At the r2SCAN+rVV10 level, La4SeS3 (Cmmm, orthorhombic) shows a reflectance (450 nm) of 20 %, a reflectance (550 nm) of 23 %, a reflectance (633 nm) of 62 % and a reflectance (650 nm) of 66 %.
According to HSE, the Cl_O defect in GeTa2O6 (Cc, monoclinic) (at (0.42, 0.42, 0.08), Wyckoff 4a) (remark: further charges may be stable) has a transition level above valence band (+1/-1) of 2.79 eV and a transition level below conduction band (+1/-1) of 0.50 eV.
At the HSE level, ZrCu2Ge2 (Fmmm, orthorhombic) shows a volume of 15.5 Å³/atom.
At the PET-MAD-S 1.6 (machine-learned potential) level, L21 TiPd2Sn shows a lowest optical phonon at the zone centre (negative if imaginary) of 61.64 cm⁻¹.
At the r2SCAN+rVV10 level, MgHgIrCu3 (R3m, rhombohedral) shows a density of states within about 0.4 eV of the Fermi level of 0.402 states/eV per atom and an energy of mixing from Mg2IrCu3 and Hg2IrCu3 in the R-3m structure of -33.62 meV/atom.
According to r²SCAN, SrCu(SeO3)2 (C2/c, monoclinic) (600 K) has a lattice thermal conductivity (a) of 1.1 W/(m K), a lattice thermal conductivity (b) of 2.0 W/(m K) and a lattice thermal conductivity (c) of 1.6 W/(m K).
According to r2SCAN+rVV10, TlCaSBr (R3m, rhombohedral) has an electron mass (in the ab plane) of 1.1 m_e and an electron mass (along c) of 1.4 m_e.
At the Boltzmann equation in the hybrid HSE06 level, NdCrOS2 (C2/m) shows a share of the lattice thermal conductivity that is tunnelling between modes at 300 K by the Boltzmann equation in HSE06 of 1.67 % and a mean width of the phonons, as a share of their frequency, at 300 K by the Boltzmann equation in HSE06 of 0.85 %.
According to CHGNet 0.3.0 (machine-learned potential), TlNiInF6 (P312, trigonal) (lattice fixed to that of TlNiGaF6) has a shear modulus (Hill average) of 6.79 GPa, a Young's modulus (Hill average) of 19.09 GPa, an elastic constant C11 of 61.00 GPa, an elastic constant C12 of 43.03 GPa, an elastic constant C13 of 27.04 GPa and an elastic constant C33 of 30.13 GPa.
According to r²SCAN, BaCaSn2O6 (Pmn2_1, orthorhombic) has an energy above hull of 46 meV/atom, a cohesive energy of 5.20 eV/atom, a density of 6.35 g/cm³ and a formation energy with spin-orbit coupling of -2.431 eV/atom.
According to r2SCAN+D4, PtBi6Te2 (P-3m1, trigonal) has a formation energy of -0.09 eV/atom.
According to DFT-LDA, CdMg3Te4 (Pmm2, orthorhombic) has a computed band gap of 1.65 eV. In experiments on CdMg3Te4 (alloy, F-43m), the band gap is 2.8 eV (film).
At the r2SCAN+rVV10 level, CsPrZnTe3 (Cmcm) shows an elastic constant (C11) of 49.5 GPa, an elastic constant (C12) of 13.3 GPa, an elastic constant (C13) of 8.3 GPa, an elastic constant (C22) of 24.7 GPa, an elastic constant (C23) of 10.0 GPa and an elastic constant (C33) of 62.9 GPa.
According to rVV10, the P_S defect (site 6 of 6) in NbSnS3Se (P3m1, trigonal) (sublattice concentration 1/18) has a density of states within about 0.4 eV of the Fermi level of 0.381 states/eV per atom.
At the r²SCAN level, FeCu6Zn5 (Cmmm, orthorhombic) shows a nearest neighbours (Cu–Zn) of 2.49 Å and a nearest neighbours (Fe–Cu) of 2.52 Å.
At the HSE06+SOC level, La3SnO6 (Cmc2_1, orthorhombic) shows a undoped conductivity over relaxation time (c, 300 K) of 100 ×10¹⁸ per Ω m s, a undoped conductivity over relaxation time (c, 600 K) of 120 ×10¹⁸ per Ω m s and a undoped conductivity over relaxation time (c, 900 K) of 130 ×10¹⁸ per Ω m s.
According to r²SCAN, In5Sn (C2/m) has an elastic constant (C11) of 63.7 GPa, an elastic constant (C12) of 49.4 GPa, an elastic constant (C13) of 21.8 GPa, an elastic constant (C22) of 61.5 GPa, an elastic constant (C23) of 11.2 GPa and an elastic constant (C33) of 93.1 GPa.
According to r2SCAN+rVV10, K4InBr4Cl (I4/m, tetragonal) has a volume of 34.2 Å³/atom.
According to r²SCAN, Nb6InGa (R-3) has an interband ε2 (0.5 eV) of 133, an interband ε2 (0.75 eV) of 61, an interband ε2 (1 eV) of 36, an interband ε2 (1.25 eV) of 31, an interband ε2 (1.5 eV) of 30 and an interband ε2 (2 eV) of 27.
According to M08-HX, Sc2S2Te (Immm, orthorhombic) has a computed band gap of 3.90 eV.
According to r²SCAN, the Ge_Ga defect in MgGa (P-6m2, hexagonal) (sublattice concentration 1/18) has a lattice constant a of 3.182 Å, a lattice constant c of 4.415 Å, a mean distance from the doped site to its 12 nearest neighbours of 3.012 Å and a change in volume per atom of -0.012 %.
At the HSE level, NaBiSi2O6 (C2/c, monoclinic) shows a computed least direct gap of 5.11 eV, a computed band gap with spin-orbit coupling of 4.65 eV and a computed least direct gap with spin-orbit coupling of 4.65 eV.
At the r²SCAN level, La6Zn7 (R-3m) shows a volume of 24.0 Å³/atom.
At the r²SCAN level, Sc3IrSi3 (C2/m) shows a unscreened plasma energy of free electrons of 2.41 eV, a least unscreened plasma energy over polarisations of 2.29 eV, a lowest plasmon of 17.57 eV, a sunlight absorbed by an opaque piece of 51 %, a daylight through a 10 nm film of 31 % and a width of hyperbolic range of 0.00 eV.
According to r²SCAN, TiW2 (Fmmm, orthorhombic) has a reflectance (450 nm) of 51 %, a reflectance (550 nm) of 53 %, a reflectance (633 nm) of 57 % and a reflectance (650 nm) of 57 %.
According to HSE, Si3Ge5 (R3m, rhombohedral) has a lattice constant a of 3.947 Å, a lattice constant c of 38.64 Å, a density of 4.275 g/cm³, a mean distance to the nearest neighbour of 2.401 Å, a shortest distance from Ge to its first shell of neighbours of 2.404 Å and a longest distance from Ge to its first shell of neighbours of 2.459 Å.
According to r²SCAN, CaMo2Ge2C (P4/mmm, tetragonal) has a mean interband ε2 from 800 to 2500 nm of 24.
At the r²SCAN level, Pt3Si4 (C2/m, monoclinic) shows a colour CIELAB (L*) of 73, a colour CIELAB (a*) of 4, a colour CIELAB (b*) of 8 and a colour CIELAB (C*) of 9.
According to HSE06+BSE, Ra3SrO4 (Cmmm, orthorhombic) has a refractive index at 589 nm with excitons of 2.104.
At the r2SCAN+U level, CdNi4O8 (R-3m) shows a hole mass (in the ab plane) of 1.1 m_e and a hole mass (along c) of 1.2 m_e.
At the r²SCAN level, Pb4Hg3S6Se (R3m, rhombohedral) shows a formation energy of -0.33 eV/atom.
At the DD-RSH-CAM level, Li2GeMoN4 (I-4, tetragonal) (+2% biaxial (001) strain at constant perpendicular cell length) shows a computed smallest direct gap of 3.504 eV.